Compound  Space group  Case  Theory  Remark  Result  experiment
mcbirneyite (Cu$_3$V$_2$O$_8$)  -  -  r²SCAN  -  bulk elastic modulus 66 GPa  bulk modulus = 52 GPa (high-pressure synchrotron X-ray diffraction)
TaPt$_6$Pb  Amm2, No. 38  ε$_{biax}$ = +0.5% in the (100) plane  HSE  -  near-Fermi-level density of states (DOS, window half-width ≈ 0.4 eV) 0.368 states/eV per atom  -
Y$_3$ZnAl$_2$  P$\bar{3}$m1, No. 164  (10$\bar{1}$0) face, d$_{slab}$ = 4.4 Å  HSE  doubtful: it includes the strain energy of another functional's geometry  specific surface energy 1.3 J/m²  -
BaMg9Zn2  I41/amd  -  r²SCAN  -  V$_{zz}$(Ba) -2.37 ×10²¹ V/m²; Ba quadrupolar asymmetry parameter η$_Q$ 0.00; absolute value of the nuclear quadrupole coupling constant of barium 13.5 MHz; maximum barium nuclear quadrupole resonance (NQR) frequency 6.75 MHz; V$_{zz}$(Zn) -2.20 ×10²¹ V/m²; Zn quadrupolar asymmetry parameter η$_Q$ 0.89  -